PrFe2C2 [I4/mmm]; PBEsol+DMFT; Sommerfeld coefficient 8.180 mJ/(mol K²)
ScPd5As [P4/mmm, tetragonal]; PBEsol+DMFT; Sommerfeld coefficient 4.648 mJ/(mol K²)
NbP [Cmcm, orthorhombic]; PBEsol+DMFT; Sommerfeld coefficient 2.580 mJ/(mol K²) [observed: NbP (I41md): Sommerfeld coefficient 0.15 mJ/(mol K²) (below 10 K, from the heat capacity, on a single crystal)]
FeCo3 [Immm, orthorhombic]; r2SCAN; E_hull 9 meV/atom; atomisation energy per atom 4.81 eV/atom; D(E_F) 0.71 per eV per atom; unrenormalised electronic heat capacity coefficient 6.72 mJ/(mol K²); density 8.64 g cm⁻³
CaCu4Al8 [I4/mmm, tetragonal]; r2SCAN; vib. entropy (50 K) 17 J/(mol K); vib. entropy (100 K) 86 J/(mol K); vib. entropy (200 K) 234 J/(mol K); vib. entropy (298 K) 344 J/(mol K); vib. entropy (600 K) 559 J/(mol K); vib. entropy (1000 K) 723 J/(mol K)
TiAg2 [P6/mmm, hexagonal]; PET-OMAD-S (machine-learned potential); lowest zone-center optical phonon frequency (negative if imaginary) 22.66 1/cm; directionally averaged linear coefficient of thermal expansion (CTE) at 300 K 9.473 10⁻⁶/K; basal-plane linear expansion coefficient α_⊥ at 300 K 15.80 10⁻⁶/K; CTE ∥ c at 300 K -3.185 10⁻⁶/K; Gruneisen gamma at 300 K 1.403; C_P(T = 300 K) 72.33 J/(mol K)
Sc5Sb4Te [I4/m]; r²SCAN+rVV10; vib. entropy (50 K) 39 J/(mol K); vib. entropy (100 K) 125 J/(mol K); vib. entropy (200 K) 264 J/(mol K); vib. entropy (298 K) 356 J/(mol K); vib. entropy (600 K) 526 J/(mol K); vib. entropy (1000 K) 652 J/(mol K)
SrBi3Fe3TiO12 [R3, rhombohedral]; r²SCAN+U, quasi-harmonic to first order, at constant pressure, with the electrons' part, if any; C_p(300 K) from r2SCAN+U 410 J/(mol K)
SrAgAs [P63/mmc, hexagonal]; r2SCAN; entropy at 298.15 K 127.92 J/(mol K)
Zr9Ir7In14 [Fm-3m, cubic]; r2SCAN; E_hull 6 meV/atom; atomisation energy per atom 5.11 eV/atom; D(E_F) 0.27 per eV per atom; unrenormalised electronic heat capacity coefficient 18.9 mJ/(mol K²); density 9.99 g cm⁻³; E_form (SOC) -0.618 eV/atom
Ni3PtAl4 [P4/mmm, tetragonal]; r2SCAN; E_hull 37 meV/atom; atomisation energy per atom 5.00 eV/atom; D(E_F) 0.39 per eV per atom; unrenormalised electronic heat capacity coefficient 7.28 mJ/(mol K²); density 8.01 g cm⁻³; E_form (SOC) -0.740 eV/atom
Cu2Co [P-3m1, trigonal]; PBEsol+DMFT; Sommerfeld coefficient 48.84 mJ/(mol K²)